Computed values

DFT-r2SCAN predicts that Ag$_2$InBS$_4$ (space group I$\bar{4}$) (at 300 K) has an a-axis κ$_{ph}$ within one 100 nm crystallite of 0.66 W/(m·K), a b-axis lattice thermal conductivity of a single 100 nm grain of 0.66 W/(m·K) and a single-grain lattice thermal conductivity κ$_l$ (c axis, 100 nm grain) of 0.46 W/(m·K).
DFT-r2SCAN predicts that Hf$_2$Nb$_2$C$_3$ (space group C2/m) has a Drude plasma energy ħΩ_p of 3.79 eV, a root mean square (RMS) electron velocity on the Fermi surface of 4.97 ×10⁵ m/s, a ρ$_{0λ}$ product of 17.9 ×10⁻¹⁶ Ω m², a plasma frequency along the direction where it is lowest of 3.12 eV, a highest plasma frequency ω$_p$ in any direction of 4.59 eV and a product of resistivity and electron mean free path along the most favourable axis of 12.6 ×10⁻¹⁶ Ω m².
DFT-r2SCAN predicts that Y$_3$Pt$_3$In$_2$Sn (space group Amm2) has a modulus of elasticity in shear of 48.2 GPa, an elastic modulus of 127 GPa, a Poisson's ratio (μ) of 0.31, a D$_{calc}$ of 10.2 g/cm^3, a B of 113 GPa and an A$_U$ of 0.47.
GW (G₀W₀@r²SCAN) predicts that ordered CdSe$_{0.5}$S$_{0.5}$ (space group P3m1) has a calculated energy gap of 2.01 eV.
DFT-r2SCAN gives MnScZr$_2$S$_6$ (space group R3) a total magnetic moment per atom of 0.40 μ_B/atom.
DFT-r2SCAN gives Ca$_3$Ir$_2$B (space group C2/c) a NN Ir–B separation of 1.95 angstrom and a NN Ca–B separation of 2.76 angstrom.
r²SCAN with spin–orbit coupling gives electrons in ScRhTe (space group F-43m) (remark: The undoped crystal's own electrons and holes change the coefficient by 10 μV/K or more up to 10¹⁹ per cm³ at 900 K, and the second set's often at heavier doping and lower temperature too. Those values hang on the gap, and on giving electrons and holes the same relaxation time. r2SCAN usually makes a gap too narrow. HSE06 gives these bands a gap of 0.91 eV) a Seebeck coefficient at 600 K and a carrier concentration of 1e+18 cm⁻³ of -684 μV K⁻¹, a Seebeck coefficient at 600 K and a carrier concentration of 1e+19 cm⁻³ of -494 μV K⁻¹, a Seebeck coefficient at 600 K and a carrier concentration of 1e+20 cm⁻³ of -298 μV K⁻¹ and a Seebeck coefficient at 600 K and a carrier concentration of 1e+21 cm⁻³ of -129 μV K⁻¹.
SOGGA predicts that MgZn$_5$Se$_6$ (space group P3m1) (remark: doubtful: it includes the strain energy of another functional's geometry) has a ΔH$_f$ of -0.69 eV atom⁻¹.
DFT-r2SCAN gives K$_5$SiO$_4$(OH) (space group C2/m) a m$_e$* (DOS) of 0.52 m_0, an effective density of states in the conduction band at 300 K of 9.3e+18 cm⁻³, a gap to the next-higher conduction band of 1.00 eV, a m$_h$* of 14 m_0, a valence-band density-of-states effective mass of 16 m_0 and a valence band effective density of states N$_v$ at 300 K of 1.7e+21 cm⁻³.
DFT-PBEsol gives IrAsF6 (space group R-3) an average electron effective mass of 0.91 m_0.
DFT-r2SCAN gives the (100) surface of Y$_3$ScIn$_{12}$ (space group P4/mmm) (top layer 8 In, then Y$_3$ScIn$_4$ and, on the other side, top layer Y$_3$ScIn$_4$, then 8 In) an averaged surface energy E$_{surf}$ of 0.84 J/m^2 and a mean tensile surface stress averaged over in-plane directions of 1.9 N/m.
r²SCAN+rVV10 predicts that amorphous As34In6Se60 (remark: a learned potential made the glass; its conductivities tend to be high) has a Cahill minimum lattice thermal conductivity at 300 K of 0.27 W/(m·K), a Cahill–Pohl κ$_{min}$ in the high-temperature limit of 0.27 W/(m·K), a longitudinal elastic wave speed of 2.23 km s⁻¹ and a shear sound velocity of 1.18 km s⁻¹.
r²SCAN with spin–orbit coupling gives CuAu-type NiPt an anisotropy field of 15 T, a hardness parameter κ of 3.64, a theoretical limit of the magnetic energy product (BH)_max of 67 kJ/m³ and a spin magnetisation of 0.58 T. Measurements on Ni0.5Pt0.5 (alloy, Fm-3m) find a saturation moment per atom of 0.22 μB (average moment per atom).
PET-OMat-S (machine-learned potential) gives AgCuFe$_2$O$_4$ (space group P$\bar{6}$m2) (remark: without LO-TO splitting) an ω$_{max}$(Γ) of 712 cm⁻¹.
GAM predicts that CsRbHOCl (space group P1) (+1.5% biaxial strain in the (001) plane, other dimensions held) has a calculated smallest direct gap of 2.845 eV.
DFT-r2SCAN gives Mn$_3$Ga$_2$Al (space group Cmmm) an average atomic basin volume of manganese from Bader analysis of 13.5 Å³, an average atomic basin volume of gallium from Bader analysis of 16.4 Å³ and an average atomic basin volume of aluminum from Bader analysis of 10.9 Å³.
DFT-r2SCAN predicts that the interface between largely disordered Ca$_3$Nb and a-Al$_2$O$_3$, with 4.5 O/nm² at the interface (remark: a learned potential made the glass) has a metal work function after separation from the dielectric of 2.859 eV.
DFT-r2SCAN gives a-Al$_{0.88}$Y$_{0.064}$Ni$_{0.056}$ (remark: a learned potential made the glass) a material density of 3.16 g/cm^3.
DFT-r2SCAN gives TiTaPt2 (space group Cmmm) a bulk elastic modulus of 237 GPa.
DFT-r2SCAN predicts that hexagonal divanadium nitride has a lowest principal value of ρ$_e$-ph at 300 K from r2SCAN with any correction for spin-orbit interaction of 30.49 μΩ-cm.
r²SCAN with spin–orbit coupling gives p-type transport in rubidium metavanadate (RbVO$_3$) (space group Pbcm) (remark: The holes are so heavy that they may hop rather than move in bands, which the calculation assumes) a maximum power factor per unit relaxation time (PF/τ) at 300 K of 18 ×10¹⁰ W/(m K² s), a maximum power factor per unit relaxation time (PF/τ) at 600 K of 24 ×10¹⁰ W/(m K² s) and a maximum power factor per unit relaxation time (PF/τ) at 900 K of 24 ×10¹⁰ W/(m K² s).
r²SCAN+U predicts that MnFe$_3$O$_5$ (space group Cmcm) (at 600 K) has a 50% thermal conductivity accumulation frequency of 88 cm⁻¹ and a 90% thermal conductivity accumulation frequency of 290 cm⁻¹.
r²SCAN+rVV10 gives Ba$_2$ZrO$_4$(001) on a Sr$_3$P$_4$(010) substrate, lattice match 2 a work of separation W$_{sep}$ of 0.555 J/m^2, a d$_{min}$ (film–substrate) of 2.45 angstrom and an interfacial dipole shift of -0.870 eV.
r²SCAN+U+rVV10 shifted to the HSE06 gap predicts that Tl$_5$CrBr$_8$ (space group Cmmm) has a calculated absorption onset energy minus bandgap of 0.51 eV, a direct absorption onset at α = 10 μm⁻¹ of 3.69 eV, an α$_{direct}$ at λ = 589 nm of 0.00 per μm and an ideal solar cell efficiency for a 0.5 μm thick absorber with direct absorption only of 8.3 %.